Simulation summary

r²SCAN+rVV10 gives GeInTe (R$\bar{3}$m, rhombohedral) a mass density of 5.59 g/cm3, a ΔE vs. competing phases of 38 meV/atom, a cohesive energy of the solid of 3.31 eV atom⁻¹ and a total DOS at the Fermi energy of 0.01 per eV per atom.
r²SCAN gives rhombohedral nickel sulphide (ISPIN = 1) an average volume per atom of 13.6 A^3/atom. As measured, NiS (R3m) has a volume of 14.02 Å³/atom (diffraction).
r²SCAN with spin–orbit coupling gives In$_{2}$SSe$_{2}$ (I4$_{1}$md, tetragonal) a bandgap (r2SCAN, SOC included) of 1.82 eV.
HSE06 gives CoRh$_{2}$Se$_{4}$ (C2/m, monoclinic) a hole effective mass of 0.52 mₑ, a minimum hole effective mass over all directions of 0.32 mₑ, a hole effective mass along the heaviest direction of 0.76 mₑ, a density-of-states mass m$_{d}$* for holes of 0.56 mₑ and a N$_{v}$ at 300 K of 1e+19 per cm³.
r²SCAN gives a neutral Si-on-Te antisite (next to 2 Cu and 2 Si) in Cu2SiTe3 (Cm) (30-atom cell, from the pure elements) a formation energy of 1.11 eV.
r²SCAN+D3(BJ) predicts that a two-dimensional crystal of Se$_{4}$VZr (P2/m, monoclinic) (1 monolayer) has a calculated band gap of 0.00 eV.
r²SCAN gives AlCNbTi (P$\bar{3}$m1, trigonal) a ħω_p (intraband, unscreened) of 3.25 eV, a minimum unscreened ħω_p over polarizations of 1.28 eV, an energy of the lowest plasmon mode of 17.90 eV, a solar absorptance α$_{s}$ (opaque) of 48 %, a VLT (10 nm film) of 30 % and a hyperbolic window width of 0.01 eV.
PET-MAD-S 1.6 (machine-learned potential) gives Ni$_{3}$Ti (Pmmn, orthorhombic) (under 15 GPa) an average volume per atom of 10.7 A^3/atom. Experimentally, Ni3Ti (P63/mmc) at ambient pressure has a volume of 11.67 Å³/atom (diffraction).